| Compound | Symmetry | System | Functional | Remark | Result | expt. |
|---|---|---|---|---|---|---|
| ScCoP | Pnma | - | DFT (r2SCAN) | - | volume per atom 14 Å3/atom | - |
| Zr₂N₂ClBr | R3m | 2D form, layer count 2 | SevenNet-l3i5+D3(BJ) (machine-learned potential) | - | cleavage energy E_cl 0.3 J/m2 | - |
| NaYCu₂O₄ | P2₁/m | - | r2SCAN+rVV10 | - | volume per atom 12 Å3/atom | - |
| TiCrAs | Pnma | - | DFT (r2SCAN) | - | formation enthalpy -0.7 eV per atom | - |
| AuCu3-type YSn3 | Pm-3m | - | DFT-PBEsol | - | lowest Γ-point phonon frequency excluding acoustic modes (imaginary reported as negative) 75.07 cm-1; λ_e-ph 0.977; electron mean free path λ (300 K) 4.713 nm | - |
| InTe | P6̄m2 | 2D form, layer count 2 | PBE+D3(BJ) | - | cleavage energy E_cl 0.3 J/m2 | - |
| W₇Ta | P4̄m2 | - | DFT-PBEsol | - | mass density 18.87 g/cm³; mean nearest-neighbour distance 2.598 Å; unit cell dimension a 5.054 Å; unit-cell edge length c 5.056 Å; Ta-site bond length averaged over the 14 nearest neighbours 2.937 Å | - |
| Sm₃TaO₇ | Ama2 | - | DFT-PBEsol | 4f moments left out | magnetic moment per atom 0.0 μB/atom | - |
| 10^18 cm⁻³ Zn-doped GaAs from growth at 875 °C and anion share 0.45 | - | - | VASP (PBEsol with hybrid band edges) | - | log10 hole carrier concentration (cm-3) 17.93; acceptor ionization energy 0.0223 eV; log₁₀(solubility/cm⁻³) 19.98; thermodynamic supersaturation -0.912 eV | - |
| defect chalcopyrite CdGa2Te4 | I-4 | - | HSEsol | - | volume per atom 31 Å3/atom | volume 31.32 Å³/atom (diffraction) |
| ThIrGa | P6̄2m | - | DFT (r2SCAN) | - | solar absorptivity of a planar surface 44 %; plasmonic figure of merit −ε′/ε″ at 800 nm 0.00; power reflection coefficient at 800 nm 55 %; luminous transmittance in daylight (10 nm film) 26 % | - |
| KTlI2 | P-6m2 | - | DFT (r2SCAN) | - | mass density 3.75 g/cm³; atomisation energy per atom 2.53 eV per atom | - |